Experimentally, BaN2 (C2/c) has a = 7.161, b = 4.378, c = 7.219 Å (298 K, powder X-ray diffraction, on the paper's own axes). Calculations on BaN2 (barium pernitride) (C2/c, No. 15) with GGA-PBEsol yield a unit-cell edge length a of 7.038 angstrom, a b lattice parameter of 4.354 angstrom, a unit cell dimension c of 7.192 angstrom, a D_calc of 5.155 g/cm^3, an average nearest-neighbour interatomic distance of 1.684 angstrom and an angle between the a and c axes of the conventional cell of 104.8 degrees. Calculations on substitutional Ga in Cu (copper) (Fm-3m, No. 225) (1 of 27 replaced) with r²SCAN yield a unit-cell edge length a of 3.587 angstrom, an average distance from the dopant site to its 12 nearest neighbors of 2.551 angstrom and an atomic volume change ΔΩ/Ω0 of 0.814 %. Experimentally, LiO (hexagonal, P63/mmc) has a density of 2.363 g/cm³. Calculations on LiO (lithium peroxide) (C2/m, No. 12) with r²SCAN yield a unit-cell edge length a of 5.629 angstrom, a b lattice parameter of 3.474 angstrom, a unit cell dimension c of 3.884 angstrom, a D_calc of 2.170 g/cm^3, an average nearest-neighbour interatomic distance of 1.730 angstrom and a mean nearest-neighbour (NN) distance of lithium for a coordination number of 5 of 1.981 angstrom. When PtPb (P63/mmc) is measured, a = 4.26, c = 5.47 Å (powder X-ray diffraction). With vdW-DF2, we obtain for hexagonal PtPb a unit-cell edge length a of 4.603 angstrom and a unit cell dimension c of 5.781 angstrom.